Computed values

Q: What does MEAM (force field) give for L10 PtNi (P4/mmm)?
A: The frequency of the lowest Γ-point optical mode (negative values denote imaginary frequencies) is 184.1 cm-1.

Q: What does a learned potential, on a structure that the potential relaxed and DFT didn't give for KMn<sub>3</sub>O<sub>6</sub> (P2<sub>1</sub>/c)?
A: The V<sub>MLIP</sub> (MLIP-relaxed geometry, not DFT-relaxed) is 13.74 Å³/atom, the energy of formation ΔE<sub>f</sub> from a machine-learned interatomic potential at the geometry optimized with that potential rather than DFT is -1.953 eV per atom and the MLIP energy above competing phases (MLIP-relaxed structure, no DFT relaxation) is 31 meV atom⁻¹.

Task: estimate the r2SCAN+rVV10 with independent particles and HSE06's gap, where absorption reaches 1 per μm result for LaSi2P6 (Cmc21).
Answer: photon energy at α = 1 × 10⁴ cm⁻¹ 1.50 eV

Task: estimate the PBE result for Pt<sub>2</sub>Al (C2/m).
Answer: shear modulus 64.1 GPa and Young's modulus (Y) 174 GPa

Q: What does PBE give for a Sn-on-Al substitution (site 3 of 3) in GaAl<sub>3</sub>B<sub>2</sub>N<sub>6</sub> (Cm) (1 in 9)?
A: The cell spin magnetic moment is 1 μB and the maximum site-projected spin moment is 0.126 μB.

Q: What does r²SCAN give for Si2OBr6 (P42nm)?
A: The net magnetic moment μ is 0.00 μB per atom.

Experimentally, Ca3WO6 (P21/c) has a band gap of 3.6 eV (powder, diffuse reflectance).
Q: What does G0W0 with spin-orbit coupling give for Ca<sub>3</sub>WO<sub>6</sub> (R3)?
A: The calculated VBM–CBM gap is 5.57 eV.

Q: What does an optimally tuned hybrid (PBE-based) give for (C<sub>4</sub>H<sub>5</sub>O<sub>2</sub>N<sub>3</sub>)(NH<sub>3</sub>) (P1)?
A: The calculated direct–fundamental bandgap difference (optimally tuned hybrid functional) is 0.06 eV, the SR exact-exchange weight from optimal tuning is 40.8 % and the ⟨r²⟩ − ⟨r⟩² of the Wannier function used for tuning is 5.18 Å².

Q: What does LDA give for a two-dimensional structure of SnSb<sub>2</sub>Te<sub>4</sub> (R-3m) (1 layer)?
A: The cleavage energy is 0.29 J m⁻².

Q: What does r²SCAN give for Fe9Co17Si6 (Fm-3m)?
A: The average volume per atom is 11.0 Å³/atom.

Q: What does DD-RSH-CAM with spin-orbit coupling give for Tl<sub>2</sub>HgCl<sub>4</sub> (P4/mmm)?
A: The calculated DD-RSH-CAM direct–fundamental gap difference E<sub>g</sub>,dir − E<sub>g</sub> is 0.00 eV.

Q: What does HSE06 give for ordered GeSe<sub>0.5</sub>S<sub>1.5</sub> (Pc)?
A: The calculated VBM–CBM gap is 3.19 eV.

In experiments on CNCl (Pmmn), the volume is 21.63 Å³/atom (diffraction).
Q: What does r2SCAN+rVV10 give for CNCl (Pmmn)?
A: The average volume per atom is 19.1 Å³/atom.

Q: What does HSE06 give for RbKAu<sub>2</sub>Te<sub>2</sub> (Pmma)?
A: The calculated VBM–CBM gap is 1.39 eV.

Q: What does r²SCAN give for BaRh<sub>2</sub>Si<sub>2</sub> (I4/mmm)?
A: The calculated VBM–CBM gap is 0.00 eV.

In the lab, GaSe (P-6m2) shows a formation enthalpy of -159 kJ/mol, or -0.824 eV/atom (298 K).
Task: estimate the HSE06 result for GaSe (P-6m2).
Answer: ΔH<sub>f</sub> -0.70 eV per atom

Task: estimate the r2SCAN+rVV10 result for Na<sub>2</sub>AgVSe<sub>4</sub> (Pc).
Answer: net magnetic moment μ 0.00 μB per atom

Task: estimate the r2SCAN+rVV10 result for CsTlY<sub>2</sub>Te<sub>4</sub> (P2/m).
Answer: mass density 5.80 g/cm³, signed distance to the hull of all other phases (positive above) 16 meV atom⁻¹ and E<sub>coh</sub> 4.17 eV per atom

Q: What does HSE06 give for Y<sub>2</sub>ThGeSe<sub>3</sub> (Cc)?
A: The calculated VBM–CBM gap is 0.71 eV.

Measurements on ZrIr3 (Pm-3m) find a volume of 15.33 Å³/atom (diffraction).
Task: estimate the PET-OMat-S (machine-learned potential) result for ZrIr3 (P63/mmc).
Answer: average volume per atom 15.8 Å³/atom

Task: estimate the r²SCAN result for Zr<sub>2</sub>Pt<sub>3</sub>Si (R-3m).
Answer: mass density 13.19 g/cm³, signed distance to the hull of all other phases (positive above) 195 meV atom⁻¹, E<sub>coh</sub> 6.52 eV per atom and density of states at the Fermi level 0.65 per eV per atom

Task: estimate the r²SCAN result for BaSrSnO<sub>4</sub> (Cmc2<sub>1</sub>).
Answer: ΔH<sub>f</sub> -2.61 eV per atom

Task: estimate the rev-vdW-DF2 result for a two-dimensional structure of α-GeSe (Pnma) (2 layers).
Answer: cleavage energy 0.50 J m⁻²

Task: estimate the phonons alone in r2SCAN, at 300 K result for Sc3Ru3SiAs2 (P-62m).
Answer: electron MFP at 300 K from r²SCAN 9.5 nm

Task: estimate the r²SCAN result for Gd<sub>2</sub>NF<sub>2</sub> (P-3m1).
Answer: maximum local magnetic moment 6.91 μB, magnetic polarization J 0.00 T, magnitude of the spin polarization at the Fermi level 0.0 % and lowest energy among non-FM spin configurations, referenced to FM -6 meV per magnetic atom

Q: What does r²SCAN give for ThNBr (P4/nmm)?
A: The electronic dielectric constant is 5.38, the lowest optical phonon frequency ω<sub>opt</sub>(Γ) is 70 cm-1, the maximum phonon frequency ω<sub>max</sub> at Γ (with NAC) is 634 cm-1 and the lowest principal static relative permittivity is 8.53.

Task: estimate the RPBE result for a two-dimensional structure of ordered GeTe<sub>0.5</sub>Se<sub>0.5</sub> (-1% uniaxial strain along a shortest lattice vector).
Answer: hole effective mass (harmonic mean over directions) 0.188 m0

Q: What does r2SCAN+rVV10 give for Au<sub>3</sub>ScCl<sub>6</sub> (P312)?
A: The mass density is 5.95 g/cm³, the signed distance to the hull of all other phases (positive above) is 40 meV atom⁻¹ and the E<sub>coh</sub> is 3.51 eV per atom.

Task: estimate the an independent-particle absorption spectrum (r2SCAN, shifted to G0W0's gap) result for RbTiIO<sub>6</sub> (P312).
Answer: calculated offset of the absorption edge above E<sub>g</sub> 0.69 eV

Q: What does r2SCAN+rVV10 give for Ba<sub>2</sub>OsH<sub>6</sub> (Fm-3m)?
A: The ΔH<sub>f</sub> is -0.65 eV per atom.

Task: estimate the r2SCAN+rVV10 result for K<sub>3</sub>O(N<sub>3</sub>) (P2<sub>1</sub>/c).
Answer: net magnetic moment μ 0.00 μB per atom

Q: What does r²SCAN give for KCuPd<sub>2</sub>O<sub>4</sub> (P4<sub>2</sub>/mmc)?
A: The mass density is 6.77 g/cm³, the E<sub>coh</sub> is 3.81 eV per atom and the density of states at the Fermi level is 0.127 per eV per atom.